Calculated properties

crystal  space group  system  lab value  functional  remark  static dielectric constant ε0
ZnMg3S3Se  R3m  -  -  r²SCAN  -  7.1
AgRhS2  R-3m  -  -  r²SCAN  -  12.1
MgInAlSe4  I-4  biaxially strained by +0.5% in the (110) plane  -  r²SCAN  -  8.2
cristobalite-type GeO2  P41212  -  GeO2 (phase not stated): static permittivity = 7.44 (in the basal plane, 298 K, infrared)  r²SCAN  -  5.3
KVOBr3Cl  P1  biaxially strained by +0.75% in the (001) plane  -  r²SCAN  doubtful  7.0
Ca2Mn3O8  C2/m  -  -  r²SCAN+U and HSE06  -  12.8
pyrochlore La2Hf2O7  Fd-3m  -  La2Hf2O7 (pyrochlore, Fd-3m): static permittivity = 22 (298 K, approximate, 25 nm epitaxial film on Si(001), high frequency, C-V accumulation capacitance)  GGA-PBEsol  -  27.8
orthoferrite TbFeO3  -  -  static permittivity = 20.5 (orthorhombic perovskite, single crystal, along a, 300 K, infrared reflectivity fit)  revPBE+D3  -  46.1
KCuH2  C2/m  uniaxially strained by +1% along [001]  -  r²SCAN  -  8.8
La2AlVO6  P21/c  -  -  r²SCAN+U and HSE06  -  25.6
LuZnPO  R-3m  -  -  r²SCAN  -  17.9
Cs2U2O7  C2/m  biaxially strained by +1.5% in the (001) plane  -  r²SCAN  -  14.4
TiV3O9  Cc  -  -  r²SCAN+U and HSE06  -  27.7
Ga3AlP4  P-43m  -  -  r²SCAN  -  10.9
ZrS3  P21/m  -  -  r²SCAN and r²SCAN+rVV10  -  10.2
Cu3VO3Te  R3m  -  -  LDA+U  -  7.3